Computed values

| Formula | Symmetry | Case | Theory | Remark | Result | experiment |
|---|---|---|---|---|---|---|
| alpha-quartz silicon(IV) oxide | - | carbon incorporated on the oxygen sublattice neighboring carbon incorporated on the oxygen sublattice (CO–CO) | r²SCAN | C_O–C_O(-2) has rearranged away from the named sites | charge-state transition level (1-/2-) referenced to the VBM 6.42 eV | - |
| cobalt triantimonide (110) on copper indium telluride (110) | - | - | r2SCAN+rVV10 | - | shortest interatomic distance across the interface 2.47 Å | - |
| 4H-carborundum | - | - | DD-r2SCANH | - | calculated energy band gap 3.45 eV | band gap = 3.2 eV (4H, scanning tunnelling spectroscopy) |
| tetragonal CuNi₂Zn₃ | P4/mmm | - | r²SCAN | - | Ni 3d orbital occupancy per atom 9.1; centre of gravity of the occupied Ni 3d states with respect to the Fermi energy -1.83 eV; Cu 3d orbital occupancy per atom 9.8; centre of gravity of the occupied Cu 3d states with respect to the Fermi energy -3.44 eV; Zn 3d orbital occupancy per atom 10; centre of gravity of the occupied Zn 3d states with respect to the Fermi energy -7.59 eV | - |
| rhombohedral I₂SnY₂ | R3̄m | - | r2SCAN+rVV10 | - | average volume per atom 35.0 Å3/atom | - |
| monoclinic Ge₃S₅Se | Cm | - | rVV10 | without LO-TO splitting | highest optical phonon frequency at Γ 350 cm⁻¹ | - |
| orthorhombic Ca₄MgSr | Pmma | - | r²SCAN | - | Mg local moment -0.10 Bohr magnetons | - |
| AgAu2Zn4 | P21/m | - | r²SCAN | - | spectral width of the indefinite-permittivity range 0.00 eV; average imaginary part of the interband relative permittivity (800–2500 nm) 59 | - |
| Mg2Ag5In | Pbam | - | r²SCAN | - | E_form -0.13 eV per atom | - |
| nickel disilicide (111) on Ru₇B₃(0001) | - | - | r2SCAN+rVV10 | - | interfacial work of separation 4.67 J/m²; shortest interatomic distance across the interface 2.40 Å; work function difference (NiSi₂ minus Ru₇B₃) -0.167 eV | - |
| orthorhombic Al₄AuNiY₂ | Amm2 | - | r²SCAN | - | 44 component of the elastic stiffness tensor in Voigt notation 61.4 GPa; 55 component of the elastic stiffness tensor in Voigt notation 62.5 GPa; 66 component of the elastic stiffness tensor in Voigt notation 103 GPa | - |
| Ni(H2PO4)2·2H2O | P21/c | - | r2SCAN+U+rVV10 | - | √⟨u_a²⟩ of Ni at 298 K 0.088 Å; rms displacement of Ni along the b axis at 298 K 0.081 Å; rms vibrational amplitude of nickel in the c direction at 298 K 0.082 Å; √⟨u_a²⟩ of H at 298 K 0.159 Å; rms displacement of H along the b axis at 298 K 0.160 Å; rms vibrational amplitude of hydrogen in the c direction at 298 K 0.150 Å | - |
| monoclinic O₅PaPbV | C2/c | - | r²SCAN | - | E_form -2.73 eV per atom | - |
| Ag3TaS2Te2 | C2 | - | PET-OMat-S (machine-learned potential) | - | lowest q = 0 optical phonon frequency ν_opt (minus sign if imaginary) 26.48 cm⁻¹ | - |
| Fe3Ge | Pm-3m | - | HSE | - | average volume per atom 12.8 Å3/atom | Fe3Ge (P63/mmc): volume = 12.21 Å³/atom (diffraction) |
| HfO₂-SiO₂ glass (27 mol% SiO₂, balance HfO₂) | - | - | r2SCAN+rVV10 | a learned potential made the glass | high-frequency dielectric constant ε_∞ 3.73; zero-frequency dielectric constant 14.0 | - |